Computed values

According to r2SCAN, Cu₁₂VAs₃S₁₆ (space group R3c) has a quadrupole coupling size (As) of 26.8 MHz and a highest NQR line (As) of 13.4 MHz. At the r²SCAN+rVV10 level, ordered Ba₃SiI₁.₅Cl₀.₅ (space group C2/m) shows a field gradient Vzz (Si) of 0.90 ×10²¹ V/m², a field gradient's asymmetry (Si) of 0.54, a field gradient Vzz (Cl) of -2.12 ×10²¹ V/m², a field gradient's asymmetry (Cl) of 0.17, a quadrupole coupling size (Cl) of 4.18 MHz and a highest NQR line (Cl) of 2.10 MHz. At the r2SCAN level, Nb₁₂AuSn₃ (space group Pmmm) shows a states at the Fermi level per eV per atom of its element (Nb 4d) of 1.45, a states at the Fermi level per eV per atom of its element (Au 5d) of 0.37, a states at the Fermi level per eV per atom of its element (Sn 5s) of 0.025 and a states at the Fermi level per eV per atom of its element (Sn 5p) of 0.27. Experiment gives Tl2Cu2SnS4 (Ibam) a = 5.379, b = 11.268, c = 13.413 Å (175 K, diffraction, on the paper's own axes). At the r²SCANh level, Tl2Cu2SnS4 (space group Ibam) shows a lattice constant a of 5.317 Å, a lattice constant b of 11.456 Å and a lattice constant c of 13.603 Å. According to HSE06, a (100)-oriented surface of Fe₇Ir (space group I4/mmm) (10.1 Å slab) has a density of states within about 0.2 eV of the Fermi level of 0.378 states/eV per atom, a spin polarisation near the Fermi level of -39.43 % and a largest spin moment on one atom of 3.344 μB. At the PET-OMat-S (machine-learned potential) level, a neutral Ge monovacancy (VGe) (site 2 of 4) in Y₃Mn₂Ge₇ (space group P2/m) (pure-element reservoirs, 24-atom supercell) shows a formation energy of 2.0 eV. At the r²SCAN + spin-orbit coupling level, C18H20Ag2N8 (space group P-1) shows a valence spin splitting of 0.00 meV, a valence spin splitting coefficient α of 0.00 eV Å, a conduction spin splitting of 0.00 meV and a conduction spin splitting coefficient α of 0.00 eV Å. At the r²SCAN+rVV10 level, SrCuScTe3 (space group Cmcm) shows a volume of 27 Å³ per atom. At the DD-RSH-CAM with spin-orbit coupling level, melilite-type Y₂Be₂GeO₇ shows a calculated band gap of 8.0 eV. At the r2SCAN level, ZnBe₃Te₄ (space group C2) shows a density of 5.21 g/cm³, an energy above competing phases of 8 meV/atom and a cohesive energy of 3.23 eV/atom. According to r2SCAN, ScHfNi₂Ga₄ (space group Amm2) has an absorption of a small sphere in water (400 to 700 nm) of 14 μm²/μm³ and an absorption of a small sphere in water (700 to 1350 nm) of 4.1 μm²/μm³. According to r2SCAN, Ba₃Sr₄Mg₂ (space group C2/m) has an elastic constant (C46) of 0.5 GPa. At the HISS level, beta-ZrSi (space group Cmcm) shows a density of states within about 0.2 eV of the Fermi level of 0.212 states/eV per atom and a mean Fermi velocity of 5.789 10⁵ m/s. At the HSE06 level, Te 3d5/2 core-level photoemission in trirutile Fe₂TeO₆ shows a binding energy from the valence band top of 570.83 eV. As measured, unstrained MnB2 (AlB2 type, P6/mmm) has a saturation moment per atom of 0.0833 μB (bulk magnetic measurements). At the r2SCAN level, AlB2-type MnB2 (space group P6/mmm) (+1.12% shear strain between [1-100] and [0001]) shows a net magnetic moment of 0.0 μB per atom. At the r²SCAN+rVV10 level, Ag2CdGeTe3Se (space group Cm) shows an elastic constant (C11) of 66.0 GPa, an elastic constant (C12) of 28.5 GPa, an elastic constant (C13) of 38.2 GPa, an elastic constant (C22) of 70.1 GPa, an elastic constant (C23) of 39.7 GPa and an elastic constant (C33) of 53.9 GPa. At the r²SCAN + spin-orbit coupling level, anduoite (RuAs₂) (remark: The undoped crystal's own electrons and holes change the coefficient by 10 μV/K or more up to 10¹⁸ per cm³ at 600 K and up to 10²⁰ at 900 K, and the second set's often at heavier doping and lower temperature too. Those values hang on the gap, and on giving electrons and holes the same relaxation time. r2SCAN usually makes a gap too narrow. HSE06 gives these bands a gap of 0.97 eV) shows a undoped conductivity over relaxation time (300 K) of 5e-05 ×10¹⁸ per Ω m s, a undoped conductivity over relaxation time (600 K) of 0.045 ×10¹⁸ per Ω m s and a undoped conductivity over relaxation time (900 K) of 0.59 ×10¹⁸ per Ω m s. At the Boltzmann equation in PET-MAD, on a structure that the potential relaxed and DFT didn't, with Ba's mass set to 40 level, BaCu₂O₄ (space group I4₁/a) (temperature: 300, mass of: Ba, mass: 40.0) shows a share of the lattice thermal conductivity that is tunnelling between modes at 300 K by the Boltzmann equation in a learned potential, with one element's mass changed of 4.88 %, a share of the heat-carrying phonons' scattering that is by four-phonon collisions at 300 K by the Boltzmann equation in a learned potential, with one element's mass changed of 5.6 %, a free path beyond which half of the heat is carried at 300 K by the Boltzmann equation in a learned potential, with one element's mass changed of 35.9 nm, a lattice thermal conductivity along a at 300 K by the Boltzmann equation in a learned potential, with one element's mass changed of 7.41 W/(m K), a lattice thermal conductivity along b at 300 K by the Boltzmann equation in a learned potential, with one element's mass changed of 7.41 W/(m K) and a lattice thermal conductivity along c at 300 K by the Boltzmann equation in a learned potential, with one element's mass changed of 7.57 W/(m K). According to r²SCAN+rVV10, SmYS₂I₂ (space group Pmm2) has a formation energy of -2.1 eV per atom. According to PBEsol, Co substituting for Pd (site 1 of 4) in MnPd9Ag2 (space group P4/mmm) (1 in 18) has a density of states within about 0.4 eV of the Fermi level of 0.966 states/eV per atom, a spin polarisation near the Fermi level of -3.92 %, a net spin moment of the cell of 11.98 μB and a largest spin moment on one atom of 3.776 μB. When WSe2 (P63/mmc) is measured, the Debye temperature is 235 K (polycrystal, calorimetric, relaxation calorimetry). According to r²SCAN+rVV10, WSe2 (space group P-6m2) has a bulk over shear modulus of 1.63, a longitudinal sound speed of 3.17 km/s, a transverse sound speed of 1.84 km/s, a mean sound speed of 2.04 km/s, a Debye temperature of 221 K and a minimum lattice thermal conductivity of 0.50 W/(m K). At the r2SCAN level, ZnIn4N4S (space group R3m) (-1% biaxial strain in the (0001) plane) (remark: without LO-TO splitting) shows a highest zone-center phonon frequency of 608 cm⁻¹. At the r²SCAN+U level, CaV₂O₄ (space group P1) shows a formation energy of -2.7 eV per atom. According to HSE06 + spin-orbit coupling, electron transport in K₂SiAs₂ (space group Ibam) has a Seebeck coefficient at 900 K (doping 1e+18 per cm³) of -695 μV/K, a Seebeck coefficient at 900 K (doping 1e+19 per cm³) of -497 μV/K, a Seebeck coefficient at 900 K (doping 1e+20 per cm³) of -303 μV/K and a Seebeck coefficient at 900 K (doping 1e+21 per cm³) of -138 μV/K.